DFT results

At the DFT-r2SCAN level, Cd1 Mg3 Se4 (P-43m, No. 215) shows a lattice thermal conductivity κa at 300 K from r2SCAN BTE calculations of 9.35 W/m·K, a b-axis κl at T = 300 K obtained by solving the BTE with the r²SCAN functional of 9.35 W/m·K, a c-axis lattice thermal conductivity at 300 K from the Boltzmann transport equation with r2SCAN of 9.35 W/m·K, a phonon mean free path at 50% cumulative lattice thermal conductivity at 300 K (BTE, r2SCAN) of 105.2 nm, an isotopically pure average lattice thermal conductivity at 300 K (r2SCAN, BTE) of 9.79 W/m·K and a proportion of heat-carrying phonon scattering due to four-phonon interactions in an r2SCAN BTE calculation at 300 K of 15.6 %. At the r2SCAN+D3(BJ) level, Bi2 Ga1 Sb1 Te6 (R3m, No. 160) shows a density of states within about 0.2 eV of the Fermi energy of 0.092 states/eV per atom. According to r2SCAN+U, Ac2CoSnO6 (C2/m) has a splitting between the top valence band and the next same-spin band of 0.12 eV. According to DFT-r2SCAN, Ag1 Ba1 F6 Mg1 (C2/m, No. 12) has a rigidity modulus of 24.8 GPa, a Young modulus of 64.7 GPa, a lateral contraction ratio ν of 0.30, a density ρ of 4.77 g/cc, a K of 49.4 GPa and an AU of 1.0. According to DFT-r2SCAN, Ca3Zn8Al (R3m) has a CIELAB lightness of 91, a CIELAB red-green coordinate a* of -1, a b* coordinate in CIELAB colour space of 0.00 and a C* of 1. According to DFT-r2SCAN, Al1 Pd2 Sr2 Zn1 (Ibam, No. 72) has a reflectivity (450 nm) of 52 %, a reflectivity (550 nm) of 65 %, a reflectivity (633 nm) of 72 % and a reflectivity (650 nm) of 71 %. According to DFT-r2SCAN, C1 S3 Se4 Y8 (R-3m, No. 166) has a calculated E_gap of 0.00 eV. According to DFT-r2SCAN, Bi1 Sc2 Se1 (P6_3/mmc, No. 194) has a density ρ of 6.65 g/cc, an energy relative to the most stable decomposition products of 28 meV per atom, an energy of cohesion of 4.53 eV atom⁻¹ and a Fermi-level density of states of 0.64 per eV per atom. According to r2SCAN+U, Al4 Be1 Ni1 O8 (R-3m, No. 166) has a rigidity modulus of 124 GPa and a Young modulus of 311 GPa. At the DFT-HSE06 level, a selenium–vacancy defect pair (SeAs–VGa) in gallium arsenide shows a net spin moment at charge -1 of 1 μB and a net spin moment at charge -2 of 0 μB. According to r2SCAN+rVV10, Ac2 I2 S1 (R-3m, No. 166) has a reflection dip wavelength λ_dip of 400 nm and a dip reflectance of 8 %. According to r2SCAN+U, Ni2MnV3(PO4)6 (P1) has an E above hull of 35 meV per atom and a density ρ of 3.50 g/cc. Measurements on LaAuO3 (Pbcm) find a volume of 15.02 Å³/atom (diffraction). According to DFT-r2SCAN, LaAuO3 (Pbcm) has an average volume per atom of 15.1 Å3/atom. According to DFT-r2SCAN, Au1 Pd6 Zr1 (P4/mmm, No. 123) has a B0 of 179 GPa. According to PBEsol+SOC, Au1 Mg3 Pt2 (P4/mmm, No. 123) has an a-axis plasma energy of 5.6 eV and a ħω_p,c of 7.1 eV. According to DFT-HSE06, Ba1 Br6 U1 (Cc, No. 9) has a calculated Eg (direct) of 3.04 eV. At the r2SCAN+rVV10 level, glassy 68.9SiO2–11.1P2O5–20ZnO (mol%) (remark: a learned potential made the glass; this method failed its lab check; its conductivities tend to be low) shows a thermal conductivity at 300 K from Allen-Feldman theory of 0.751 W/m·K and a thermal diffusivity at 300 K of 0.416 mm²/s. According to r2SCAN+rVV10, Au2 Ba1 Sb2 Sc1 (P-3m1, No. 164) has a 5p-projected electron count per Ba site in the occupied bands of 6.0, a mean energy of the filled barium 5p states measured from the Fermi level of -14.44 eV, a 3d-projected electron count per Sc site in the occupied bands of 1.9, a mean energy of the filled scandium 3d states measured from the Fermi level of -2.50 eV, a 5d-projected electron count per Au site in the occupied bands of 9.7 and a mean energy of the filled gold 5d states measured from the Fermi level of -5.55 eV. According to DFT-HSE06, Ir1 Li1 Ni1 O4 (Imma, No. 74) has a calculated E_gap of 0.78 eV. At the r2SCAN+rVV10 level, Ni1 Te4 Zr2 (Cm, No. 8) shows a rigidity modulus of 34.7 GPa, a Young modulus of 86.3 GPa, a lateral contraction ratio ν of 0.24, a density ρ of 6.85 g/cc, a K of 56.2 GPa and an AU of 0.56. At the SevenNet-0 (machine-learned potential) level, Ag2 Cu1 O4 Sb1 (P1, No. 1) shows a modulus of rigidity (Hill average) of 11.80 GPa, a VRH Young's modulus of 33.29 GPa, a Poisson's ratio from the Hill-averaged bulk and shear moduli of 0.411, a longitudinal sound speed in the polycrystalline material of 3.525 km/s, a vt (polycrystal) of 1.372 km/s and a θD from the mean sound velocity of 186.1 K. According to DFT-HSE06, As12 Mg20 Si1 (Im-3, No. 204) has a formation energy per atom of -0.54 eV atom⁻¹. At the DFT-HSE06 level, a sulfur–lithium defect pair (S(O)–Li(i)) in monoclinic gallium oxide (remark: S_O–Li_i(+5) may not be converged; S_O(+4) may not be converged; the host may rearrange around S_O(+4)) shows an E_bind for Fermi level at the host's own trapped hole's level (> 0 is attractive) of -1.05 eV. According to HSE06+SOC, electrons as charge carriers in TlVO2(SO4)·3H2O (P2_1, No. 4) has a thermoelectric power at 300 K and a carrier density of 1e+18 cm⁻³ of -738 μV K⁻¹, a thermoelectric power at 300 K and a carrier density of 1e+19 cm⁻³ of -540 μV K⁻¹, a thermoelectric power at 300 K and a carrier density of 1e+20 cm⁻³ of -342 μV K⁻¹ and a thermoelectric power at 300 K and a carrier density of 1e+21 cm⁻³ of -150 μV K⁻¹. According to DFT-PBEsol, Be2CuGaTe4 (I-42m) has an electron effective mass m* of 0.33 m₀. At the DFT-r2SCAN level, BaNi3As3 (Pm-3n) shows a B0 of 92 GPa. According to DFT-r2SCAN, N1 Sn1 Zr2 (R-3m, No. 166) has an absorptive part of the interband relative permittivity at 0.5 eV of 53, an absorptive part of the interband relative permittivity at 0.75 eV of 55, an absorptive part of the interband relative permittivity at 1 eV of 39, an absorptive part of the interband relative permittivity at 1.25 eV of 26, an absorptive part of the interband relative permittivity at 1.5 eV of 21 and an absorptive part of the interband relative permittivity at 2 eV of 14. At the DFT (LDA) level, a neutral oxygen-site vacancy (VO) in Al1 C1 O1 Y1 (P6_3mc, No. 186) (32-atom cell, from the pure elements) (remark: doubtful: it includes the strain energy of another functional's geometry) shows a ΔEf of 6.67 eV. According to DFT-r2SCAN, O9 Sr3 Ti2 Zr1 (P-3m1, No. 164) (remark: has imaginary modes; without LO-TO splitting) has a highest phonon wavenumber at q = 0 (without LO–TO splitting) of 853 cm-1. According to DFT-r2SCAN, strontium carbide (Immm, No. 71) has a principal component of the electric field gradient at the strontium site of -2.99 ×10²¹ V/m², a Sr quadrupolar asymmetry parameter ηQ of 0.98, an unsigned quadrupole coupling constant (QCC) of Sr of 22.0 MHz, a highest NQR transition frequency for Sr of 3.37 MHz, a principal component of the electric field gradient at the carbon site of -6.78 ×10²¹ V/m² and a C quadrupolar asymmetry parameter ηQ of 0.00. At the r2SCAN+rVV10 level, Pd1 Pt1 Se4 (P2_1/c, No. 14) (+4.5% biaxial strain in the (001) plane, other dimensions held) (remark: without LO-TO splitting) shows a highest phonon wavenumber at q = 0 (without LO–TO splitting) of 240 cm-1. At the r2SCAN+rVV10 level, the (110) face of Cd4 Hg3 I2 Te6 (Cm, No. 8) shows an E_surf of 0.27 J/m^2.